Computed values

| compound | symmetry | system | experiment | method | result |
|---|---|---|---|---|---|
| orthorhombic Bi$_2$Sr | Cmcm | - | - | DFT-r2SCAN | total solar absorptance of a smooth, flat surface 39 %; −ε$_1$/ε$_2$ at 633 nm 0.18; R(633 nm) 58 %; luminous transmittance in daylight (10 nm film) 32 % |
| tetragonal IrRuV$_2$ | I4/mmm | - | - | DFT-PBE | density ρ 11.89 g/cc; energy above the lowest-energy combination of other phases 58 meV/atom; atomisation energy per atom 6.54 eV per atom; N(E$_F$) 1.38 per eV per atom |
| SrMg(CO3)2 | R-3 | - | - | DFT-HSE06 | E$_{form}$ -2.24 eV per atom |
| monoclinic BiB$_3$O$_6$ | C2 | - | - | r²SCAN+rVV10 | frequency of the lowest-lying optical mode 58 cm⁻¹; maximum phonon frequency ω$_{max}$ at Γ (with NAC) 1433 cm⁻¹; total hyperbolic bandwidth 628 cm⁻¹; lowest IR-active phonon frequency 58 cm⁻¹ |
| cubic Ca$_3$PCl$_3$ | - | - | a = 5.683 Å (diffraction) | DFT-PBEsol | cell length a 5.626 angstrom; density ρ 2.402 g/cc; average nearest-neighbor distance ⟨d$_{NN}$⟩ 2.813 angstrom |
| cubic GeSnO$_3$ | Pm$\bar{3}$m | - | - | PET-OMAD-S (machine-learned potential) | mean atomic volume 12.9 Å^3/atom |
| hexagonal Li$_3$B$_2$ | P$\bar{6}$m2 | - | - | DFT-r2SCAN | density ρ 1.05 g/cc; atomisation energy per atom 3.56 eV per atom; N(E$_F$) 0.24 per eV per atom |
| Pd₂HoGe₂ | P4/nmm, no. 129 | - | - | PBEsol, quasi-harmonic to first order | average linear thermal expansion coefficient at 300 K (PBEsol) 13.0 ppm/K; linear thermal expansivity α averaged from 300 K to 1000 K using the PBEsol functional 13.5 ppm/K; GGA-PBEsol mean Grüneisen coefficient at 300 K 2.18; (∂P/∂T)_V at 300 K from PBEsol 4.92 MPa/K |
| tetragonal CsAuCl3 perovskite | I4/mmm | - | - | rev-vdW-DF2 | net spin moment 0.00 Bohr magnetons per atom |
| monoclinic TaSn$_2$GaO$_8$ | P2 | - | - | DFT-r2SCAN | mean LO-phonon energy E$_{LO}$ 76 meV |
| cubic PdCsF$_3$ | Pm$\bar{3}$m | - | - | DFT-HSE06 | mean atomic volume 17.0 Å^3/atom |
| orthorhombic BaF$_2$ | Pnma | - | BaF2 (cubic fluorite, Fm-3m): band gap = 11.0 eV | DFT-PBEsol | theoretical electronic band gap 6.72 eV |
| tetragonal Co$_4$LaKAs$_4$ | P4/mmm | - | - | DFT-r2SCAN | density ρ 6.31 g/cc; energy above the lowest-energy combination of other phases 59 meV/atom; atomisation energy per atom 4.05 eV per atom; N(E$_F$) 0.39 per eV per atom |
| trigonal Cd$_2$SrAs$_2$ | P$\bar{3}$m1 | - | - | r²SCAN+rVV10 | net spin moment 0.00 Bohr magnetons per atom |
| orthorhombic Mg$_3$K$_2$SiP$_4$ | C222 | - | - | LAK | density ρ 2.08 g/cc; energy above the lowest-energy combination of other phases 35 meV/atom |
| monoclinic SnTiHf$_2$S$_8$ | Cm | two-dimensional crystal, number of layers: 2 | - | PET-OMat-S+D3(BJ) (machine-learned potential) | cleavage energy E$_{cl}$ 0.41 J/m2 |